Simulation summary

With r2SCAN with HSE06 band edges, we obtain for a N<sub>O</sub> center in calcium titanosilicate (CaTiSiO<sub>5</sub>) (C2/c) (site 8f at 0.1 0.21 0.62, in the growth that favours it most) (remark: further charges may be stable) a formation energy with Fermi level at valence band top (charge +3) of -2.67 eV, a formation energy with Fermi level at valence band top (charge +2) of -1.50 eV, a formation energy with Fermi level at valence band top (charge +1) of 0.55 eV, a formation energy with Fermi level at valence band top (charge 0) of 2.62 eV and a formation energy with Fermi level at valence band top (charge -1) of 4.61 eV.

Calculations on tausonite (strontium titanium trioxide) with vdW-DF-cx yield a volume of 11.9 Å³ per atom. Experimentally, it has a volume of 11.85 Å³/atom (diffraction).

With DFT-r2SCAN, we obtain for La<sub>2</sub>BiH<sub>2</sub>I (P-3m1) a calculated least direct gap with spin-orbit coupling of 0.95 eV.

With r2SCAN+rVV10, we obtain for C<sub>15</sub>H<sub>16</sub>F<sub>3</sub>NO<sub>4</sub> (P-1) a hole mass (at 25° from [110]) of 2.2 m_e and a hole mass (at 8° from [1−10]) of 5.8 m_e.